Computed values

PBE+D3 run on C15 YRh2 finished: formation enthalpy = -0.74 eV/atom [lab value: formation enthalpy = -196 kJ/mol (by direct-synthesis calorimetry)]
r2SCAN+rVV10 run on tetragonal AgCuZnSiTe4 (space group I-4, tetragonal), at 300 kelvin finished: cubic-to-harmonic force ratio in percent at classical thermal displacements = 22, percent of heat-carrying phonon scattering due to four-phonon processes = 17, coherences' conductivity κ_C as a percentage of total lattice thermal conductivity = 3